Computed values

r2SCAN+SOC predicts that monoclinic yttrium tungsten nitride (YWN3) (P21/m) has an intrinsic conductivity normalised by the relaxation time τ at 900 K of 0.00017 ×10¹⁸ per Ω m s.
GAM gives Ti2Ag (I4/mmm) a minimum optical phonon frequency ω_min at the Γ point (imaginary modes negative) of 133.9 cm-1.
r2SCAN gives monoclinic lithium aluminum hydride (Li3AlH6) (P21/c) an average volume per atom of 8.2 Å^3/atom. In the lab, Li3AlH6 (R-3) shows a volume of 8.94 Å³/atom (diffraction).
r2SCAN predicts that orthorhombic Y-Sc-Au compound Y3ScAu2 (Pmc21) has an ε′(633 nm) of -0.82 and an optical dielectric constant (imaginary part, 633 nm) of 18.